DFT results

Crystal & Space group & Functional & Remark & Result & lab value \\
\hline
Cs$_{3}$RbAu$_{2}$P$_{2}$ & No. 6 & HSE06 hybrid DFT & - & calculated direct gap E$_{g}$^dir 1.38 eV; calculated band gap including spin-orbit coupling 1.22 eV; calculated minimum vertical band gap in the presence of SOC 1.32 eV & - \\
CsK$_{2}$LiH$_{4}$ & No. 63 & HSE06 hybrid DFT & - & calculated direct gap E$_{g}$^dir 4.39 eV; calculated band gap including spin-orbit coupling 4.39 eV & - \\
Tl3U2PuTe6 & C2/m & HSE06 hybrid DFT & - & calculated direct gap E$_{g}$^dir 1.15 eV & - \\
K$_{2}$NaAgSe$_{2}$ & No. 72 & r2SCAN+rVV10 & - & calculated direct gap E$_{g}$^dir 1.68 eV & - \\
LiLa$_{2}$AgO$_{2}$Se$_{2}$ & No. 115 & HSE06 hybrid DFT & - & calculated direct gap E$_{g}$^dir 2.97 eV; calculated band gap including spin-orbit coupling 2.88 eV & - \\
LiGe$_{3}$SbTe$_{5}$ & No. 160 & HSE06 hybrid DFT & - & calculated direct gap E$_{g}$^dir 1.17 eV; calculated band gap including spin-orbit coupling 0.72 eV & - \\
TaBr$_{2}$F$_{2}$ & No. 71 & HSE06 hybrid DFT & - & calculated direct gap E$_{g}$^dir 3.22 eV; calculated band gap including spin-orbit coupling 3.01 eV; calculated minimum vertical band gap in the presence of SOC 3.17 eV & - \\
Cs3Pm2TmTe6 & C2/m & HSE06 hybrid DFT & 4f levels left out & calculated direct gap E$_{g}$^dir 2.47 eV; calculated band gap including spin-orbit coupling 1.59 eV; calculated minimum vertical band gap in the presence of SOC 2.35 eV & - \\
Rb3AgS2 & Ibam & HSE06 hybrid DFT & - & calculated direct gap E$_{g}$^dir 2.89 eV; calculated band gap including spin-orbit coupling 2.89 eV & - \\
Rh2O3(II)-type Cr$_{2}$O$_{3}$ & - & r2SCAN+U & - & calculated direct gap E$_{g}$^dir 3.04 eV & Cr2O3 (corundum, R-3c): smallest direct gap 3.2 eV (film, 300 K, UV-Vis-IR absorption) \\
Ac2MnPuS6 & R-3 & HSE06 hybrid DFT & - & calculated direct gap E$_{g}$^dir 1.44 eV & - \\
RaCoF$_{6}$ & No. 12 & HSE06 hybrid DFT & - & calculated direct gap E$_{g}$^dir 3.82 eV; calculated band gap including spin-orbit coupling 3.81 eV & - \\
AuGaI$_{2}$Br$_{2}$ & No. 1 & HSE06 hybrid DFT & - & calculated direct gap E$_{g}$^dir 3.44 eV; calculated band gap including spin-orbit coupling 3.26 eV; calculated minimum vertical band gap in the presence of SOC 3.39 eV & - \\
C$_{18}$H$_{26}$Cl$_{2}$N$_{2}$ & No. 2 & HSE06 hybrid DFT & - & calculated direct gap E$_{g}$^dir 3.40 eV; calculated band gap including spin-orbit coupling 3.36 eV & - \\
Ag$_{2}$PbInF$_{8}$ & No. 2 & HSE06 hybrid DFT & - & calculated direct gap E$_{g}$^dir 0.43 eV; calculated band gap including spin-orbit coupling 0.39 eV & - \\
U(PO$_{4}$)F & No. 62 & HSE06 hybrid DFT & - & calculated direct gap E$_{g}$^dir 3.36 eV & - \\
K$_{3}$Rh$_{2}$IrO$_{6}$ & No. 12 & HSE06 hybrid DFT & - & calculated direct gap E$_{g}$^dir 3.17 eV; calculated band gap including spin-orbit coupling 2.72 eV; calculated minimum vertical band gap in the presence of SOC 2.90 eV & - \\
ZnInF$_{3}$ & No. 63 & r2SCAN+rVV10 & - & calculated direct gap E$_{g}$^dir 0.43 eV & - \\
AgF & No. 194 & HSE06 hybrid DFT & - & calculated direct gap E$_{g}$^dir 2.15 eV; calculated band gap including spin-orbit coupling 1.66 eV & AgF (Fm-3m): smallest direct gap 4.63 eV (single crystal, direct transition at zone centre), band gap 2.8 eV \\
Mg$_{2}$WMoN$_{4}$ & No. 187 & HSE06 hybrid DFT & - & calculated direct gap E$_{g}$^dir 2.28 eV; calculated band gap including spin-orbit coupling 1.03 eV; calculated minimum vertical band gap in the presence of SOC 2.19 eV & - \\
NaV$_{6}$O$_{11}$ & No. 36 & HSE06 hybrid DFT & - & calculated direct gap E$_{g}$^dir 1.43 eV & - \\
Ta$_{3}$N$_{5}$ & No. 63 & HSE06 hybrid DFT & - & calculated direct gap E$_{g}$^dir 2.48 eV; calculated band gap including spin-orbit coupling 2.28 eV; calculated minimum vertical band gap in the presence of SOC 2.48 eV & - \\
C$_{26}$H$_{30}$N$_{4}$O$_{9}$ & No. 5 & r2SCAN+rVV10 & - & calculated direct gap E$_{g}$^dir 2.68 eV & - \\
Li$_{4}$ZrRuO$_{6}$ & No. 5 & HSE06 hybrid DFT & - & calculated direct gap E$_{g}$^dir 1.78 eV & - \\
LiMgZnF$_{6}$ & No. 102 & HSE06 hybrid DFT & - & calculated direct gap E$_{g}$^dir 0.84 eV & - \\
Tl$_{4}$PuSe$_{4}$ & No. 12 & HSE06 hybrid DFT & - & calculated direct gap E$_{g}$^dir 0.93 eV & - \\
MgSiF$_{6}$ & No. 148 & HSE06 hybrid DFT & - & calculated direct gap E$_{g}$^dir 10.41 eV; calculated band gap including spin-orbit coupling 10.40 eV & - \\
BaO6Si2Sn & Cmcm & HSE06 hybrid DFT & - & calculated direct gap E$_{g}$^dir 4.99 eV; calculated band gap including spin-orbit coupling 4.63 eV; calculated minimum vertical band gap in the presence of SOC 4.96 eV & - \\
KCmTe$_{4}$ & No. 125 & HSE06 hybrid DFT & - & calculated direct gap E$_{g}$^dir 0.97 eV; calculated band gap including spin-orbit coupling 0.71 eV & - \\
CH2N4O & P41212 & HSE06 hybrid DFT & - & calculated direct gap E$_{g}$^dir 5.94 eV; calculated band gap including spin-orbit coupling 5.94 eV & - \\
Bi$_{7}$O$_{5}$F$_{11}$ & No. 5 & r2SCANh & - & calculated direct gap E$_{g}$^dir 5.31 eV & band gap 4.05 eV (UV-vis diffuse reflectance) \\
Cs$_{2}$KNpF$_{6}$ & No. 166 & r2SCAN meta-GGA & - & calculated direct gap E$_{g}$^dir 1.27 eV; calculated band gap including spin-orbit coupling 0.88 eV & - \\